Simulation summary

compound; symmetry; case; method; result; experiment
Al2 O11 Si2 Sn2; P-1; -; HSE06+D3(BJ); calculated energy gap 3.86 eV; -
21R-SiC; R3m; P on Si's site, site 3a at 0 0 0.62; r2SCAN with HSE06 band edges; "(+1/0) defect level above the top of the valence band 2.67 eV; (+1/0) defect level below the bottom of the conduction band 0.07 eV"; SiC (4H, P63mc): defect level below the conduction band 93 meV, or 0.093 eV (for P, 300 K, donor, cubic site), defect level below the conduction band 53 meV (for P, donor, dopant activation energy, ion-implanted)
As1 Ru1 Se1(1 0 0); P2_1/c; 11.2 Å thick; HISS; calculated energy gap 0.88 eV; -
Au1 K1 O2; Cmcm; -; PET-OMAD-S (machine-learned potential); V/N 19.2 Å3/atom; Au1 K1 O2 (Pmmm): volume 15.75 Å³/atom (diffraction)